{"formula": "TaMo₂", "sg": "I4/mmm", "xc": "EAM (force field)", "average volume per atom [Å^3/atom]": 16.3}
{"formula": "wurtzite zinc sulfide", "xc": "GGA-PBE", "average volume per atom [Å^3/atom]": 20.2, "measured": "volume 19.81 Å³/atom (diffraction)"}
{"formula": "Sr(OH)₂·2H₂O", "sg": "Cm", "xc": "r2SCAN+rVV10", "average volume per atom [Å^3/atom]": 8.9}
{"formula": "PtBiSe", "sg": "P213", "xc": "LDA", "average volume per atom [Å^3/atom]": 21.8}
{"formula": "TaPt₃", "sg": "P2₁/m", "xc": "r2SCAN+rVV10", "average volume per atom [Å^3/atom]": 15.4, "measured": "volume 15.35 Å³/atom (diffraction)"}
{"formula": "hexagonal-diamond germanium", "sg": "P6₃/mmc", "xc": "Tersoff (force field)", "average volume per atom [Å^3/atom]": 22.6, "measured": "Ge (Fd-3m): volume 22.63 Å³/atom (diffraction)"}
{"formula": "fluorite-type AuIn₂", "case": "pressure: 2 GPa", "xc": "PET-OMat-S (machine-learned potential)", "average volume per atom [Å^3/atom]": 23.7, "measured": "AuIn2 (Fm-3m) at ambient pressure: volume 22.91 Å³/atom (diffraction)"}
{"formula": "Ba₃Al₈", "sg": "Immm", "xc": "GGA-PBE", "average volume per atom [Å^3/atom]": 27.5}
{"formula": "PCl₄", "sg": "Cm", "xc": "r2SCAN+D4", "average volume per atom [Å^3/atom]": 32.2}
{"formula": "B2 TiRu", "xc": "PET-OMAD-S (machine-learned potential)", "average volume per atom [Å^3/atom]": 14.1, "measured": "volume 14.47 Å³/atom (diffraction)"}
{"formula": "La₅Cr₃Tc₃O₁₈", "sg": "P3", "xc": "r²SCAN", "average volume per atom [Å^3/atom]": 12.4}
{"formula": "LiCaSn", "sg": "P-6m2", "xc": "GGA-PBE", "average volume per atom [Å^3/atom]": 25.2}
{"formula": "tantalum phosphide", "sg": "P-6m2", "case": "pressure: 2.5 GPa", "xc": "LDA", "average volume per atom [Å^3/atom]": 15.1}
{"formula": "ZnTe", "sg": "F-43m", "case": "at 1.5 GPa", "xc": "Stillinger-Weber (force field)", "average volume per atom [Å^3/atom]": 27.6, "measured": "ZnTe (F-43m) at ambient pressure: volume 28.08 Å³/atom (diffraction)"}
{"formula": "magnesium indium selenide", "sg": "Imma", "xc": "r2SCAN+rVV10", "average volume per atom [Å^3/atom]": 25.4}
{"formula": "HfSnO₄", "sg": "Cmmm", "xc": "MACE-MPA-0+D3(BJ) (machine-learned potential)", "average volume per atom [Å^3/atom]": 12.5}